First-principles data

AsBeLiO3 (space group P-1) / HSE06 / net spin moment: 0.00 Bohr magnetons per atom
K2ScSe4Y (space group R-3m) / r²SCAN+rVV10 / cell volume per atom: 27.1 A^3/atom
Ti2Sn (space group P21/m) / r2SCAN / maximum local magnetic moment: 0.77 μ_B / spontaneous magnetization: 0.00 T / spin polarization ratio at the Fermi energy (absolute value): 0.0 %
BaGeTeS (space group Pmn21) / an independent-particle absorption spectrum (r²SCAN, shifted to HSE06's gap) / IPA optical dielectric constant: 10.69 / independent-particle birefringence Δn in the long-wavelength limit: 0.388 / zero-frequency IPA refractive index n(0): 3.27 / polarization-dependent absorption edge shift: 0.44 eV / theoretical energy of the absorption threshold above the fundamental gap: 0.08 eV
BiC2O3 (space group C2/m) / r²SCAN+rVV10 / cell volume per atom: 13.5 A^3/atom
NiO3V (space group P-1), j: 0.2, double counting: following, kelvin: 600 / PBEsol+DMFT at 600 K with J = 0.2 eV, paramagnetic / Eg (DMFT, paramagnetic): 0.0 eV / largest long-lived local moment of the paramagnet along a single axis from dynamical mean-field theory: 1.6 μ_B / largest DMFT instantaneous local moment m_inst along the spin quantisation axis: 1.75 μ_B
Pt2ZnAl2Si (space group P-4m2) / PBE / formation energy per atom: -0.68 eV per atom
AgCuNi4Sn2 (space group Pm), +3% shear strain between [001] and [010] / PBEsol / average nearest-neighbor distance: 2.567 Å / minimum first-shell distance around Sn: 2.576 Å / distance from tin to the furthest atom in its first coordination sphere: 2.806 Å
CaCdGe2O6 (space group R3) / r2SCAN / cell volume per atom: 11.5 A^3/atom
Br4OV2 (space group C2/m) / r²SCAN+rVV10 / electron effective mass m*: 19.14 mₑ
CsCl-type MoTa / optB88-vdW / formation energy per atom: -0.20 eV per atom
Co7O12 (space group R-3) / r²SCAN+rVV10 / cell volume per atom: 8.3 A^3/atom
Ga2AlAs3 (space group I-4m2), on the lattice of In2AlAs3 / PBE0 / theoretical VBM–CBM gap: 1.13 eV
Ca2GePd2 (space group Fdd2) / r2SCAN / ρ: 5.67 g/cm3 / energy relative to competing phases: -17 meV per atom / cohesive energy of the solid: 4.07 eV per atom / total DOS at the Fermi energy: 0.23 per eV per atom
As2B3Sb (space group P3m1), -2.4% uniaxial strain along [0001] / PBEsol / static relative permittivity: 10.8
B2 LaMg / PBE / near-Fermi-level density of states (DOS, window half-width ≈ 0.2 eV): 1.066 states/eV per atom / Fermi velocity averaged over the Fermi surface: 3.479 10⁵ m/s / directionally averaged bare plasma frequency: 3.817 eV / orientationally averaged ρλ figure of merit: 14.45 10⁻¹⁶ Ω m²
cubic double perovskite AgBr6Cs2Fe / r²SCAN+U / maximum local magnetic moment: 3.95 μ_B / spontaneous magnetization: 0.00 T / magnetic energy difference ΔE = E_other − EFM (lowest-energy other order): -72 meV per magnetic atom
NiTa (space group Pm-3m) / r2SCAN / net spin moment: 0.40 Bohr magnetons per atom
FeGeW (space group F-43m) / r2SCAN / ρ: 11.88 g/cm3 / energy relative to competing phases: 75 meV per atom / cohesive energy of the solid: 5.46 eV per atom
(100)-oriented orthorhombic perovskite LaO3Sc surface, 11.5 Å film / PBE (remark: doubtful: it includes the strain energy of another functional's geometry) / surface energy per unit area: 1.11 J m⁻²
Co3Na2O7Sb2 (space group P3) / r²SCAN+U / ρ: 4.49 g/cm3
Li2O2Zn (space group I4_1/acd) / r2SCAN / theoretical VBM–CBM gap: 2.19 eV
C2HfSi (space group P-4m2) / PW91 / formation energy per atom: -0.04 eV per atom
AgNd5Se8 (space group I-4) / HSE06 (remark: 4f levels left out) / theoretical smallest direct gap: 2.26 eV
AuO3Rb (space group C2/c) / r2SCAN / ρ: 5.36 g/cm3 / energy relative to competing phases: 87 meV per atom / cohesive energy of the solid: 3.17 eV per atom
L12 LaSn3 (space group Pm-3m) / PBEsol / formation energy per atom: -0.65 eV per atom; vs measured: formation enthalpy = -243 kJ/mol (by direct calorimetry)
Al3Ca4NaO9 (space group R-3) / r2SCAN / theoretical VBM–CBM gap: 3.63 eV
Cl8S4Se4 (space group I4) / r²SCAN+D4 / theoretical smallest direct gap: 2.28 eV
BiK (space group P2_1/c) / HSE06 / theoretical VBM–CBM gap: 0.83 eV
MgN2Si (space group R-3m) / PET-OMat-S (machine-learned potential) / formation energy per atom: -0.95 eV per atom
Co3Sn2S2 (space group R-3m) / PBE / shear modulus μ: 57 GPa / modulus of elasticity in tension: 143 GPa
RuCuAl (space group F-43m), Sn substituting for Al, 1 in 8 / AM05 (remark: doubtful: it includes the strain energy of another functional's geometry) / substitutional energy: 0.37 eV